Calculated properties

| formula | symmetry | case | measured | method | remark | result |
|---|---|---|---|---|---|---|
| W2IrCo | I4/mmm | - | - | vdW-DF-cx | - | cell volume per atom 13.9 Å³ per atom |
| KCu2H3 | Cmcm, no. 63 | - | - | r²SCAN | - | distance between the nearest copper and hydrogen atoms 1.66 angstrom; distance between the nearest potassium and hydrogen atoms 3.05 angstrom |
| ScPd5As | P4/mmm, no. 123 | - | - | r²SCAN | - | ħω_p,a 2.9 eV; ħω_p,c 3.4 eV |
| La4In2O | I4/mmm, no. 139 | - | - | MACE-MPA-0 (machine-learned potential) | - | formation energy from the elements -1.13 eV per atom |
| ScAu4 | I4/m, no. 87 | - | formation enthalpy -286.5 kJ/mol (high-temperature direct synthesis calorimetry) | MACE-MPA-0 (machine-learned potential) | - | formation energy from the elements -0.52 eV per atom |
| amorphous Al0.6P0.4O1.16N0.5 on GaN | - | - | - | r²SCAN | a learned potential made the glass | ρ (insulator) 2.573 g/cm³; high-frequency dielectric constant of the insulator 2.698 |
| K2NaZnB5O10 | C2/c, no. 15 | - | - | HSE06 | - | computed direct gap E_g^dir 6.06 eV; computed SOC-corrected band gap 6.01 eV |
| C10H8N6Se2Zn | Cmce | - | - | r2SCAN+rVV10 | - | hole DOS mass m_dh 14 m₀; N_v at room temperature 1.3e+21 cm⁻³; ΔE(VB1–VB2) 0.00 eV |
| LaCoRhAs2 | P4/nmm | - | - | r²SCAN | - | compression modulus 143 GPa |
| Sr2YSbO6 | P21/c | N on O's site, site 4e at 0.27 0.7 0.04, in the growth that favours it most | - | r2SCAN with HSE06 band edges | - | formation energy (charge +1, Fermi level at VBM) 1.59 eV; formation energy (charge 0, Fermi level at VBM) 3.11 eV; formation energy (charge -1, Fermi level at VBM) 5.63 eV |
| Y4O5 | I4cm, no. 108 | - | - | r²SCAN | - | cell volume per atom 16.7 Å³ per atom |
| carbon diselenide | P4_2/mnm, no. 136 | pressure: 0.5 GPa, input structure: P42/mnm | - | r2SCAN+D3(BJ) | - | enthalpy relative to the Cmce phase 25.06 meV/atom |
| W5Al | C2/m, no. 12 | - | - | HSE06 | - | compression modulus 276 GPa |
| HfSnS3 | Pnma, no. 62 | n-type conduction | - | HSE06 + spin-orbit coupling | - | peak relaxation-time-normalized power factor at room temperature 14 ×10¹⁰ W/(m K² s); peak relaxation-time-normalized power factor at 600 K 29 ×10¹⁰ W/(m K² s); peak relaxation-time-normalized power factor at 900 K 42 ×10¹⁰ W/(m K² s) |
| ordered zincblende Si0.5Ge0.5 | - | He_i migration, net charge 0 | - | r²SCAN | - | migration energy for three-dimensional diffusion 0.72 eV |
| CaNiIr2Ga4 | R-3m, no. 166 | - | - | r²SCAN | - | hyperbolic window width 0.00 eV; absorptive part ε_2 of the interband dielectric function averaged from 800 to 2500 nm 28 |